Experiment gives PbTe (Fm-3m) a longitudinal speed of sound of 2900 m/s (NaCl type), a transverse speed of sound of 1600 m/s (NaCl type) and a Debye temperature of 176.7 K (rock salt, 0 K, from elastic constants, ultrasonic wave velocity). With optB88-vdW, we obtain for rock-salt PbTe (space group Fm-3m, cubic) a longitudinal velocity of sound of 3.06 km s⁻¹, a transverse elastic wave velocity of 1.77 km s⁻¹ and a θ_D of 169 K. As measured, HfRh (phase not stated) has a Debye temperature of 270 K (calorimetric, annealed 3 h at 1600 °C, low-temperature specific heat). With AM05, we obtain for HfRh (space group Pm-3m, cubic) a longitudinal velocity of sound of 4.04 km s⁻¹, a transverse elastic wave velocity of 1.28 km s⁻¹ and a θ_D of 151 K. Calculations on amorphous silicon boron oxynitride (Si0.76B0.24O0.94N0.627) with r2SCAN+rVV10 (remark: a learned potential made the glass) yield a longitudinal sound velocity v_l of 7.37 km s⁻¹ and a transverse acoustic velocity of 4.19 km s⁻¹. Experimentally, Fe3O4 (Fd-3m) has a longitudinal speed of sound of 7.4 km/s (magnetite), a transverse speed of sound of 3407 m/s (magnetite, inverse spinel, single crystal, isotropic average from single-crystal constants, GHz ultrasonic interferometry) and a Debye temperature of 548 K (298 K, IR absorption). Calculations on magnetite (Fe3O4) (space group Fd-3m, cubic) with vdW-DF2 yield a longitudinal velocity of sound of 6.71 km s⁻¹, a transverse elastic wave velocity of 3.22 km s⁻¹ and a θ_D of 482 K.